First-principles data

Compound, Symmetry, System, Functional, Remark, Result, expt.
calcium magnesium titanium oxide (CaMgTi2O6), No. 31, -, HSE06+BSE, -, binding energy of the lowest zero-momentum exciton 0.419 eV; optical gap (lowest bright exciton) 3.665 eV; 589 nm refractive index with excitonic contributions included 2.464, -
theta-Al2O3, -, -, HSE06+BSE, -, binding energy of the lowest zero-momentum exciton 0.548 eV; optical gap (lowest bright exciton) 6.322 eV; 589 nm refractive index with excitonic contributions included 1.773, "Al2O3 (R-3c): exciton binding 0.13 eV (from a model of the critical points, by vacuum ultraviolet spectroscopy); Al2O3 (rhombohedral, R-3c): refractive index 1.75 (293 K)"
BaH2CdO2Cl2, P3m1, -, G0W0+BSE, -, binding energy of the lowest zero-momentum exciton 1.010 eV; optical gap (lowest bright exciton) 4.655 eV; 589 nm refractive index with excitonic contributions included 1.813, -
lanthanum tantalum oxide (LaTaO4), No. 88, "biaxial ε∥ = +2.4%, (001) plane", HSE06+BSE, doubtful, binding energy of the lowest zero-momentum exciton 0.845 eV; optical gap (lowest bright exciton) 5.627 eV; 589 nm refractive index with excitonic contributions included 2.096, -
rhombohedral YOCl, -, -, HSE06+BSE, -, binding energy of the lowest zero-momentum exciton 1.181 eV; 589 nm refractive index with excitonic contributions included 1.923, -
Hf2TiSiO8, No. 10, at 6 gigapascals, HSE06+BSE, -, binding energy of the lowest zero-momentum exciton 0.529 eV; 589 nm refractive index with excitonic contributions included 2.200, -
AgZnAsO4, I-4, -, HSE06+BSE, -, binding energy of the lowest zero-momentum exciton 0.613 eV; optical gap (lowest bright exciton) 2.707 eV; 589 nm refractive index with excitonic contributions included 1.946, -
RbYS2, P63/mmc, +0.75% biaxial strain in the (10-10) plane, HSE06+BSE, -, binding energy of the lowest zero-momentum exciton 0.586 eV; optical gap (lowest bright exciton) 3.438 eV; 589 nm refractive index with excitonic contributions included 2.380, -
MgVO2, C2/m, -, HSE06+BSE, -, binding energy of the lowest zero-momentum exciton 2.735 eV, -
C6H16Ga2Cl4N2, No. 2, lattice fixed to that of C6H16Al2Cl4N2, HSE06+BSE, -, binding energy of the lowest zero-momentum exciton 1.860 eV; optical gap (lowest bright exciton) 4.918 eV; 589 nm refractive index with excitonic contributions included 1.744, -
Mo2SSeTe2, No. 12, "atomically thin sheet, 1 layer thick", G0W0+BSE, -, binding energy of the lowest zero-momentum exciton 0.479 eV; optical gap (lowest bright exciton) 1.808 eV, -
Si2H7NS, Cc, -, HSE06+BSE, -, binding energy of the lowest zero-momentum exciton 0.547 eV; 589 nm refractive index with excitonic contributions included 2.126, -
LiO, C2/m, at 3 GPa, HSE06+BSE, -, binding energy of the lowest zero-momentum exciton 2.791 eV; optical gap (lowest bright exciton) 4.410 eV, -
GeF4, I-43m, at 1 GPa, HSE06+BSE, -, binding energy of the lowest zero-momentum exciton 3.346 eV; optical gap (lowest bright exciton) 5.640 eV; E_onset (α = 10 μm⁻¹) 5.428 eV; spectral reflectance at 589 nm 3.442 %; index of refraction at 589 nm 1.456, -
beta-BeO, -, at 10 gigapascals, HSE06+BSE, -, binding energy of the lowest zero-momentum exciton 0.760 eV; 589 nm refractive index with excitonic contributions included 1.752, "BeO (bromellite (wurtzite type), P63mc) at ambient pressure: refractive index 1.719 (at 589 nm); BeO (wurtzite, P63mc) at ambient pressure: exciton binding energy 175 meV"
strontium niobium oxide (Sr2Nb2O7), No. 12, lattice fixed to that of Ca2Nb2O7, HSE06+BSE, -, binding energy of the lowest zero-momentum exciton 1.482 eV; optical gap (lowest bright exciton) 4.416 eV; 589 nm refractive index with excitonic contributions included 1.980, "unstrained Sr2Nb2O7 (Cmc21): refractive index 2.16 (at 589 nm, middle principal value)"